Experimental results

[measured] SiO2 (P222, 96 atoms per cell, diffraction): volume of the unit cell = 1860 Å³
[measured] Pd16S7 (cubic, I-43m, Z = 2, X-ray diffraction): volume of the unit cell = 718 Å³
[measured] CaTl3 (L1_2, Pm-3m, Z = 1): volume of the unit cell = 110 Å³
[measured] VRh3 (Pm-3m, 4 atoms per cell, diffraction): volume of the unit cell = 54 Å³
[measured] Cu2SiHgS4 (Pmn21, Z = 2, cell quoted from ICSD entry 627928): volume of the unit cell = 309 Å³
[measured] HoTl3 (Pm-3m, 4 atoms per cell, diffraction): volume of the unit cell = 102 Å³
[measured] Rb2H4Pd (P42/mnm, 14 atoms per cell, diffraction): volume of the unit cell = 288 Å³
[measured] SrAg2 (Imma, 12 atoms per cell, diffraction): volume of the unit cell = 307 Å³
[measured] ThAs2 (P4/nmm, Z = 2, diffraction): volume of the unit cell = 143 Å³
[measured] PbO (red, tetragonal, P4/nmm, Z = 2, 300 K): volume of the unit cell = 79 Å³
[measured] UGa (Cmcm, Z = 16, diffraction): volume of the unit cell = 673 Å³
[measured] Y2Ti2O7 (pyrochlore, Fd-3m, Z = 8, 273 K, regression of lattice parameter data, value at 0 C): volume of the unit cell = 1030 Å³
[measured] ErH3 (fcc, Fm-3m, Z = 4, high-pressure phase, extrapolated to ambient pressure, X-ray diffraction): volume of the unit cell = 143 Å³
[measured] Hf (β, cubic, Im-3m, 2 atoms per cell, high-temperature phase): volume of the unit cell = 47 Å³
[measured] Pt2Ga3 (Ni2Al3 type, P-3m1, Z = 1, X-ray diffraction): volume of the unit cell = 80 Å³
[measured] SrTiN2 (P4/nmm, Z = 2, powder X-ray diffraction): volume of the unit cell = 116 Å³